Calculated properties

Compound	Space group	System	Theory	Mean atomic volume [Å^3/atom]	measured
zinc-blende beryllium telluride	-	+0.8% isotropic strain within the (001) plane	GFN1-xTB (tight binding)	22	-
HgK2O2	I4/mmm	-	r2SCAN meta-GGA	21	volume 21.42 Å³/atom (diffraction)
CoVSi	F-43m	-	GGA-PBEsol	13	CoVSi (Pnma): volume 12.23 Å³/atom (293 K, diffraction)
Sc7Cu2Te2	Imm2	-	r2SCAN meta-GGA	22	-
NiZr2	I4/mcm	under an applied pressure of 3 GPa	r2SCAN meta-GGA	18	NiZr2 (I4/mcm) at ambient pressure: volume 18.47 Å³/atom (diffraction)
β1-ZnPd	-	-	r2SCAN meta-GGA	14	volume 14.06 Å³/atom (diffraction)
AlIn2YO6	R3	-	GGA-PBEsol	12	-
B1 lead monotelluride	-	-	GGA-PBE	35	volume 29.18 Å³/atom (diffraction)
PdK2C2	P-3m1	-	r2SCAN meta-GGA	24	-
B11 CuTi	-	-	AM05	14	volume 14.22 Å³/atom (diffraction)
Au2Li3K	P4/nmm	-	r2SCAN meta-GGA	26	-
PtBaGe	P2_13	-	r2SCAN meta-GGA	26	volume 25.59 Å³/atom (diffraction)
SnLi2Ge2O7	C2/c	-	r2SCAN meta-GGA	11	-
CrNiF6	P-31c	-	r2SCAN+U	11	-
MoPtS4	P-3m1	-1% uniaxial strain along [0001]	PBE+D3(BJ)	17	-
Ag2KSbS4	I-42m	-	r2SCAN+rVV10	25	volume 25.01 Å³/atom (diffraction)
ScKTe2	P3m1	-	r2SCAN+rVV10	35	-
NbFe2MnO6	P1	-	r2SCAN meta-GGA	11	-
rubidium fluoroberyllate	P-3m1	-	GGA-PBE	19	Rb2BeF4 (Pnma): volume 16.21 Å³/atom (diffraction)
β-elemental tin	-	-	PET-MAD-S 1.6 (machine-learned potential)	28	volume 27.06 Å³/atom (298 K, diffraction)
GaCuZr	P-6m2	-	r2SCAN meta-GGA	17	-
AlLa5	P-62m	-	r2SCAN meta-GGA	33	-
CuLaS2	P3m1	-	GGA-PBEsol	22	CuLaS2 (P21/c): volume 20.86 Å³/atom (diffraction)
LaBiSe	I4/mmm	-	r2SCAN meta-GGA	30	-
Ga2RuLi	Fm-3m	-	DFT-LDA	13	volume 14.03 Å³/atom (diffraction)
antifluorite K2O	Fm-3m	-	r2SCAN meta-GGA	21	volume 22.22 Å³/atom (diffraction)
LiCo2CrO4	C2/m	-	r2SCAN+U	9	-
rock-salt lead monoselenide	-	under an applied pressure of 6 GPa	r2SCAN+rVV10	27	PbSe (Fm-3m) at ambient pressure: volume 28.45 Å³/atom (120 K, diffraction)
YAuAl	P-62m	-	r2SCAN meta-GGA	21	-
Fe2AsO6	Pmn2_1	-	r2SCAN+U	10	-
Sn2Ga5As7I2	Imm2	-	r2SCAN+rVV10	27	-
HfSiC2	P-4m2	-3% uniaxial deformation along [100]	GGA-PBE	13	-